Compound & Symmetry & System & expt. & Method & Result \\
\hline
MgNi$_3$S$_4$ & P$\bar{4}$3m & - & - & PBEsol & Poisson's ratio (Hill average) 0.299; longitudinal speed of sound in a polycrystal 4.603 km/s; transverse speed of sound in a polycrystal 2.464 km/s; elastic Debye temperature 322.6 K \\
CdZnInSbTe$_2$ & Pmn2$_1$ & - & - & HSE06 & theoretical band gap 1.1 eV \\
lutetium nickel borocarbide (LuNi$_2$B$_2$C) & I4/mmm & +1% axial strain in the [001] direction & - & LDA & density of states within about 0.2 eV of the Fermi level 0.497 states/eV per atom; energy relative to the unstrained cell 0.700 meV/atom; uniaxial stress, positive in tension 2.690 GPa \\
LaAuGa$_6$ & P4/mmm & at a pressure of 15 GPa & - & r2SCAN & volume 17 Å³ per atom \\
Li14Tc2N9 & P-3 & - & - & HSE06 & theoretical band gap 0.0 eV \\
Nb3Mo2Al & P4/mmm & - & - & PBEsol & density of states within about 0.2 eV of the Fermi level 0.609 states/eV per atom; shear modulus (Hill average) 78.24 GPa; Young's modulus (Hill average) 207.2 GPa; elastic constant C11 334.8 GPa; elastic constant C12 129.4 GPa; elastic constant C13 139.1 GPa \\
GeHfO$_4$ & Amm2 & - & GeHfO4 (I41/a): volume = 10.34 Å³/atom (diffraction) & r2SCAN & volume 23 Å³ per atom \\
C$_{18}$H$_{36}$La$_2$O$_{18}$S$_6$ & P$\bar{1}$ & - & - & r2SCAN+rVV10 shifted to the HSE06 gap & onset of direct absorption at 1 per μm 5.45 eV; theoretical onset above band gap 0.30 eV; onset of direct absorption at 10 per μm 6.40 eV; direct absorption at 589 nm 0.00 per μm; efficiency of an ideal solar cell 0.5 μm thick by direct absorption 0.0 % \\
ordered In$_{0.6}$Al$_{0.4}$P & R$\bar{3}$m & - & - & vdW-DF3-opt1 & density of states within about 0.2 eV of the Fermi level 0.475 states/eV per atom \\
α-strontium phosphate & R$\bar{3}$m & - & bulk modulus = 89.5 GPa (powder, room-temperature synchrotron XRD in multianvil press to 20 GPa) & vdW-DF3-opt2 & bulk modulus 97 GPa \\
Ni$_3$PdTe$_8$ & C2/m & - & - & r2SCAN+rVV10 & interband ε2 (0.5 eV) 32; interband ε2 (0.75 eV) 34; interband ε2 (1 eV) 27; interband ε2 (1.25 eV) 28; interband ε2 (1.5 eV) 26; interband ε2 (2 eV) 17 \\
Ag$_2$In$_2$SeS$_3$ & C2 & - & - & r2SCAN+rVV10 & lattice thermal conductivity in its best direction at 300 K by the Boltzmann equation in r2SCAN 0.63 W/(m K) \\